Simulation summary

r2SCAN gives NpPuO4 [R-3m] an E_above_hull of 0.0 meV per atom, an energy of cohesion of 6.80 eV/atom and a ρ of 11.42 g/cm³.
r2SCAN+rVV10 predicts that HgNbS4 [P-1, triclinic] has an E_above_hull of 145 meV per atom, an energy of cohesion of 3.89 eV/atom, a ρ of 4.99 g/cm³ and a formation energy with SOC of -0.572 eV/atom.
r2SCAN predicts that Yb2Zn(SO4)2(TeO3)2 [P-1, triclinic] has an E_above_hull of 0.0 meV per atom, an energy of cohesion of 4.61 eV/atom, a ρ of 5.30 g/cm³ and a formation energy with SOC of -1.963 eV/atom.
r2SCAN gives davanite (K2TiSi6O15) an E_above_hull of 0.0 meV per atom, an energy of cohesion of 6.20 eV/atom and a ρ of 2.78 g/cm³. When it is measured, the density is 2.76 g/cm³ (davanite, measured specific gravity).
r2SCAN gives Na2CdGeF8 [Cmmm, orthorhombic] an E_above_hull of 65 meV per atom, an energy of cohesion of 3.94 eV/atom and a ρ of 3.89 g/cm³.
r2SCAN+U gives Tl2BaFe3F12 [C2/m] an E_above_hull of 8 meV per atom, a ρ of 5.39 g/cm³ and a formation energy with SOC of -2.736 eV/atom.
r2SCAN+rVV10 predicts that CaPb4Se5 [I4/mmm, tetragonal] has an E_above_hull of 9 meV per atom, an energy of cohesion of 3.81 eV/atom, a ρ of 7.38 g/cm³ and a formation energy with SOC of -0.907 eV/atom.
r2SCAN gives La4Rh4O11 [Pm, monoclinic] an E_above_hull of 94 meV per atom, an energy of cohesion of 5.94 eV/atom and a ρ of 7.70 g/cm³.
r2SCAN+rVV10 predicts that C10H14DyN3O10 [P-1, triclinic] (remark: 4f levels left out) has an E_above_hull of 430 meV per atom and a ρ of 2.19 g/cm³.
r2SCAN+rVV10 predicts that C5H9NO4 [Ibam, orthorhombic] has an E_above_hull of 127 meV per atom, an energy of cohesion of 4.58 eV/atom and a ρ of 1.47 g/cm³.
r2SCAN+U gives BaCoO2Br [Cmcm] (remark: One compound that might be among its lowest competing phases, Ba2Co4O7Br (structure by analogy, space group R-3m, with 28 atoms in its primitive cell), went uncalculated, so the energy above the hull may be too low) an E_above_hull of 15 meV per atom.
r2SCAN+U predicts that tungsten dioxide [Fm-3m, cubic] (remark: One compound that might be among its lowest competing phases, W8O21 (from the Materials Project, space group Pbam, with 116 atoms in its primitive cell), went uncalculated, so the energy above the hull may be too low) has an E_above_hull of 0.0 meV per atom.
r2SCAN+U predicts that sodium iron trifluoride [Cmcm, orthorhombic] has an E_above_hull of 5 meV per atom and a ρ of 3.85 g/cm³.
r2SCAN+U predicts that CrTaNbO6 [P42nm] has an E_above_hull of 16 meV per atom, a ρ of 6.95 g/cm³ and a formation energy with SOC of -2.862 eV/atom.
r2SCAN predicts that CaAlCmO4 [I4mm] has an E_above_hull of 0.0 meV per atom, an energy of cohesion of 6.38 eV/atom, a ρ of 7.71 g/cm³, a total magnetic moment of 0.00 μB per formula unit and a formation energy with SOC of -3.391 eV/atom.
r2SCAN predicts that Ra2AmNbO6 [Fm-3m, cubic] has an E_above_hull of 0.0 meV per atom, an energy of cohesion of 5.99 eV/atom, a ρ of 9.03 g/cm³ and a formation energy with SOC of -3.144 eV/atom.
r2SCAN+rVV10 predicts that SrPb2GeTe4 [P2/m, monoclinic] has an E_above_hull of 73 meV per atom, an energy of cohesion of 3.48 eV/atom, a ρ of 6.80 g/cm³ and a formation energy with SOC of -0.649 eV/atom.
r2SCAN+U predicts that Mg30SnVO32 [P4/mmm, tetragonal] has an E_above_hull of 76 meV per atom, a ρ of 3.81 g/cm³ and a formation energy with SOC of -2.904 eV/atom.
r2SCAN+rVV10 gives K2Ba2USe6 [C2/m, monoclinic] an E_above_hull of 88 meV per atom, an energy of cohesion of 4.27 eV/atom, a ρ of 4.53 g/cm³ and a formation energy with SOC of -1.696 eV/atom.
r2SCAN+rVV10 predicts that Tl2GaAlS4 [I-4, tetragonal] has an E_above_hull of 60 meV per atom, an energy of cohesion of 3.82 eV/atom, a ρ of 5.36 g/cm³ and a formation energy with SOC of -0.807 eV/atom.
r2SCAN+rVV10 predicts that Ca11AlSb9 [Iba2] has an E_above_hull of 2 meV per atom, an energy of cohesion of 3.71 eV/atom, a ρ of 4.24 g/cm³ and a formation energy with SOC of -1.173 eV/atom.
r2SCAN gives CsMgAcF6 [Imma, orthorhombic] an E_above_hull of 77 meV per atom, an energy of cohesion of 5.15 eV/atom, a ρ of 5.10 g/cm³ and a formation energy with SOC of -3.902 eV/atom.
r2SCAN gives Ca4O3F2 [C2/m, monoclinic] an E_above_hull of 75 meV per atom, an energy of cohesion of 5.55 eV/atom and a ρ of 2.98 g/cm³.
r2SCAN+U gives nickel(II) nitrate [R-3, rhombohedral] an E_above_hull of 0.0 meV per atom and a ρ of 3.08 g/cm³.
r2SCAN+rVV10 predicts that FrEuCl3 [I4/mcm, tetragonal] has an E_above_hull of 0.0 meV per atom, a ρ of 4.61 g/cm³ and a formation energy with SOC of -2.610 eV/atom.
r2SCAN+rVV10 gives Ba2YTaS6 [R-3m] an E_above_hull of 99 meV per atom, an energy of cohesion of 5.53 eV/atom, a ρ of 4.69 g/cm³ and a formation energy with SOC of -1.971 eV/atom.
r2SCAN+rVV10 gives C7H6N6O2 [P-1] an E_above_hull of 404 meV per atom, an energy of cohesion of 4.87 eV/atom and a ρ of 1.65 g/cm³.
r2SCAN predicts that Na3B7O12 [P-1, triclinic] has an E_above_hull of 0.0 meV per atom, an energy of cohesion of 6.21 eV/atom and a ρ of 2.40 g/cm³. In experiments on (Na2O)0.30(B2O3)0.70 (alloy, amorphous), the density is 2.34 g/cm³ (annealed glass, batch composition, Archimedes in kerosene).
r2SCAN+rVV10 gives BaSrIn2Cl6 [R3, rhombohedral] an E_above_hull of 102 meV per atom, an energy of cohesion of 3.83 eV/atom and a ρ of 3.57 g/cm³.
r2SCAN gives Li4GaIrO6 [C2] an E_above_hull of 25 meV per atom, an energy of cohesion of 4.60 eV/atom, a ρ of 5.99 g/cm³ and a formation energy with SOC of -1.829 eV/atom.
r2SCAN+rVV10 gives C10H8Cl4O6Pb [C2/c, monoclinic] an E_above_hull of 291 meV per atom, an energy of cohesion of 4.70 eV/atom, a ρ of 2.40 g/cm³ and a formation energy with SOC of -0.510 eV/atom.
r2SCAN+rVV10 predicts that C13H20O6S [P-1, triclinic] has an E_above_hull of 151 meV per atom, an energy of cohesion of 4.57 eV/atom and a ρ of 1.61 g/cm³.